Computed values

With HSE06, we obtain for MgAl<sub>2</sub>O<sub>4</sub> spinel (#227) a formation energy of -3.1 eV/atom. In the lab, it shows a formation enthalpy of -552.8 kcal/mol (spinel, 298 K).
Calculations on EuNi<sub>10</sub>Ga<sub>3</sub> (#42) with PBE+U yield a formation energy of -0.3 eV/atom.
With PBEsol, we obtain for BaK<sub>2</sub>HfSe<sub>3</sub>S (#1) a formation energy of -1.5 eV/atom.
Calculations on UHBr<sub>2</sub> (#194) with r2SCAN+rVV10 yield a formation energy of -1.4 eV/atom.
With PBEsol, we obtain for SrPbO<sub>3</sub> (#221) a formation energy of -1.7 eV/atom. When SrPbO3 (Pnma) is measured, the formation enthalpy is -949.4 kJ/mol (powder, 298.15 K, isoperibol solution calorimetry in 6M HCl).
Calculations on L12 Mn<sub>3</sub>Ge with r2SCAN yield a formation energy of -0.1 eV/atom.
Calculations on TiCu (#51) with MACE-MPA-0 (machine-learned potential) yield a formation energy of -0.1 eV/atom. As measured, TiCu (P4/nmm) has a formation enthalpy of -22.2 kJ/mol (powder, calorimetry).
With r2SCAN, we obtain for Nb<sub>4</sub>O<sub>5</sub> (#137) a formation energy of -2.4 eV/atom.
With PET-OMat-S (machine-learned potential), we obtain for PrLuSe<sub>3</sub> (#63) a formation energy of -1.9 eV/atom.
With r2SCAN+U, we obtain for KPu2F11 (Ibam) a formation energy of -3.3 eV/atom.
With LDA, we obtain for BaSrW<sub>2</sub>O<sub>8</sub> (#82) (remark: doubtful: it includes the strain energy of another functional's geometry) a formation energy of -2.9 eV/atom.
With r2SCAN+rVV10, we obtain for Na2BeSnCl6 (R3) a formation energy of -1.7 eV/atom.
Calculations on Pt<sub>2</sub>CuZn (#225) with r2SCAN yield a formation energy of -0.4 eV/atom.
With HSE06, we obtain for Pd<sub>3</sub>Cd (#194) a formation energy of -0.4 eV/atom.
With HSE06, we obtain for Sr<sub>4</sub>Be<sub>4</sub>(PO<sub>4</sub>)<sub>4</sub>(OH)<sub>3</sub>F (#1) a formation energy of -2.7 eV/atom.
With r2SCAN+rVV10, we obtain for TiSn3O8 (Immm) a formation energy of -2.3 eV/atom.
Calculations on Cu2SnSeS2 (Cmc21) with r2SCAN+rVV10 yield a formation energy of -0.4 eV/atom.
With r2SCAN, we obtain for Na<sub>2</sub>Nb<sub>2</sub>Se<sub>3</sub>S (#156) a formation energy of -1.2 eV/atom.
Calculations on Sc<sub>2</sub>BiTe (#57) with r2SCAN yield a formation energy of -1.1 eV/atom.
With HSE06, we obtain for Sn2ReMoS8 (P3m1) (remark: doubtful: it includes the strain energy of another functional's geometry) a formation energy of -0.3 eV/atom.
With PBEsol, we obtain for In2Ga2SeS3 (Pm) a formation energy of -0.5 eV/atom.
With r2SCAN+rVV10, we obtain for Sr<sub>2</sub>NiCu (#160) a formation energy of 0.0 eV/atom.
Calculations on PtGeO<sub>4</sub> (#10) with r2SCAN yield a formation energy of -1.2 eV/atom.
With r2SCAN, we obtain for Rb2CaCl4 (I4/mmm) a formation energy of -2.5 eV/atom.